## Li6 Nb2 O6 P1 in P1, #1, middle pair
PBEsol results
remark: doubtful: the moment doesn't fit the electron count, so bands are partly filled on this k-mesh
calculated widest gap near the Fermi level: 0.625 eV
calculated gap between filled and empty levels: 0.000 eV

## Te1 Zn1 in P6₄22, #181, Sc_Zn, sublattice concentration 1/12
RS-DDH results
calculated widest gap near the Fermi level: 0.960 eV
calculated gap between filled and empty levels: 0.000 eV
expt.: undoped Te1 Zn1 (sphalerite, F-43m): band gap = 2.25 eV (at Γ)

## Al2 O3 in Pbcn, #60, Sn_Al, sublattice concentration 1/16
HSE06 results
calculated widest gap near the Fermi level: 4.179 eV
calculated gap between filled and empty levels: 1.083 eV
net spin moment of the cell: 1 μB
largest spin moment on one atom: 0.227 μB
expt.: undoped Al2 O3 (corundum (alpha), R-3c): optical gap = 8.8 eV (300 K, optical spectroscopy)

## KNiAu3C6N6 in P312, neutral C vacancy, 34-atom cell
DD-r2SCANH results
calculated widest gap near the Fermi level: 3.624 eV
calculated gap between filled and empty levels: 3.624 eV
net spin moment of the cell: 6 μB
largest spin moment on one atom: 1.768 μB